Simulation summary

body-centered orthorhombic beryllium hydride
functional: r2SCAN+rVV10
net magnetic moment: 0.00 μB per atom

Bi2NiHfO6 (space group Pc)
functional: r2SCAN+U+rVV10
net magnetic moment: 0.00 μB per atom

TbGdCs<sub>2</sub>Te<sub>4</sub> (space group P-3m1)
functional: r2SCAN+rVV10
hole mass (in the ab plane): 0.45 m_e

VSnMnCl<sub>6</sub> (space group P-31c)
functional: r2SCAN+SOC
orbital moments (spins along c, V): -0.027 μB
orbital moments (spins along [1 −1 0], V): -0.027 μB

Fe<sub>5</sub>Th (space group P6/mmm)
functional: DFT (r2SCAN)
states at the Fermi level: 0.70 per eV per atom

TaRhGe (space group Pnma)
functional: DFT (r2SCAN)
elastic constant (C11): 340 GPa
elastic constant (C12): 194 GPa
elastic constant (C13): 155 GPa
elastic constant (C22): 320 GPa
elastic constant (C23): 188 GPa
elastic constant (C33): 396 GPa

Zn<sub>3</sub>Ni<sub>4</sub>Mg (space group P4/mmm)
functional: DFT (r2SCAN)
resistivity times mean free path along worst axis: 16.7 ×10⁻¹⁶ Ω m²

Ba<sub>2</sub>ZnO<sub>3</sub>(001) [C2/c] on SrTiO<sub>3</sub>(100) [Pm-3m]
functional: r2SCAN+rVV10
work of separation: 2.40 J/m²
shortest distance across: 1.84 Å
interface dipole: -2.35 eV

Ti<sub>5</sub>CaO<sub>11</sub> (space group Pnma), neutral titanium-site vacancy, 8d site (0.23, 0.58, 0.5), Ti-rich conditions
functional: DFT (r2SCAN)
formation energy: 13.21 eV

BaEuGa4O8 (space group Imm2)
functional: hybrid DFT (HSE06)
computed band gap: 0.74 eV

CdZn<sub>3</sub>Se<sub>4</sub> (space group Cm)
functional: SCAN0
computed band gap: 2.95 eV
experiment: CdZn3Se4 (alloy, F-43m): band gap = 2.46 eV (film, 15 K, photoluminescence)

ZrMgTeO<sub>6</sub> (space group P-31c), at T = 300 K
functional: DFT (r2SCAN)
cubic forces at classical thermal displacements percent of harmonic: 13
four phonon percent of heat carrying phonons scattering: 7
tunnelling percent of conductivity: 8